First-principles data

We ran DFT-r2SCAN on RbB₆ [Pm-3m, #221] and found that its ΔEf is -0.01 eV/atom. When BiVO₂(SeO₃)₂ [P2₁/c, #14] is calculated with optB86b-vdW, the ΔEf is -1.45 eV/atom. We ran DFT-r2SCAN on Al3O4 [P1] and found that its ΔEf is -3.08 eV/atom. When BaCeGe2 [Cmcm] is calculated with DFT-PBEsol, the ΔEf is -0.65 eV/atom. When SrPbGa₄O₈ [Imm2, #44] is calculated with DFT-r2SCAN, the ΔEf is -2.13 eV/atom. We ran DFT-PBEsol on YMg₂La [Fm-3m, #225] and found that its ΔEf is -0.10 eV/atom. In the lab, ZrNi5 (F-43m) shows a formation enthalpy of -209.9 kJ/mol (powder, calorimetry). When ZrNi5 [C2/m] is calculated with DFT-r2SCAN, the ΔEf is -0.21 eV/atom. We ran HSE06+D3(BJ) on Ta2ZrS2Se4 [P3m1] (remark: doubtful: it includes the strain energy of another functional's geometry) and found that its ΔEf is -1.12 eV/atom. We ran DFT-r2SCAN on MgLaCuGa₂ [I-4m2, #119] and found that its ΔEf is -0.46 eV/atom. We ran DFT-HSE06 on In7Sb2 [P-31m] and found that its ΔEf is 0.06 eV/atom. As measured, Se (amorphous, vitreous) has a formation enthalpy of 0.0518 eV/atom (298 K). When Se [P3₂21, #154] is calculated with r2SCAN+rVV10, the ΔEf is 0.02 eV/atom. When Na₂AmCl₆ [P4₂/mnm, #136] is calculated with r2SCAN+rVV10, the ΔEf is -2.01 eV/atom. When LiTa₆Nb₁₂C₁₅S₆ [P-31m, #162] is calculated with DFT-r2SCAN, the ΔEf is -0.83 eV/atom. We ran DFT-r2SCAN on Y9C3O2NF6 [Cm] and found that its ΔEf is -2.66 eV/atom. We ran rev-vdW-DF2 on Cr3Ir [Pm-3n] and found that its ΔEf is -0.07 eV/atom. We ran PET-MAD-S 1.6+D3(BJ) (machine-learned potential) on Cd₂Hg₃STe₄ [R3m, #160] and found that its ΔEf is -0.36 eV/atom. We ran DFT-r2SCAN on DyAgHg [P6₃/mmc, #194] (spin polarisation off) and found that its ΔEf is -0.42 eV/atom. We ran DFT-r2SCAN on Ba7Bi8O24 [P-4m2] and found that its ΔEf is -1.87 eV/atom. We ran DFT-r2SCAN on MgAg₂Ga₈ [C2/m, #12] and found that its ΔEf is 0.07 eV/atom. When Sr₂N [P-3m1, #164] is calculated with optB86b-vdW, the ΔEf is -0.69 eV/atom. When La2TaNb3Rh4 [C222] is calculated with DFT-r2SCAN, the ΔEf is -0.41 eV/atom. Measurements on Na2HPO4 (P21/m) find a formation enthalpy of -417.4 kcal/mol, or -2.263 eV/atom (298 K). We ran DFT-r2SCAN on Na2HPO4 [P21/c] and found that its ΔEf is -2.17 eV/atom. When CaRhAl₄Si₂ [P4/mmm, #123] is calculated with DFT-r2SCAN, the ΔEf is -0.57 eV/atom. We ran DFT-r2SCAN on La₆CmO₁₂ [R-3, #148] and found that its ΔEf is -3.41 eV/atom.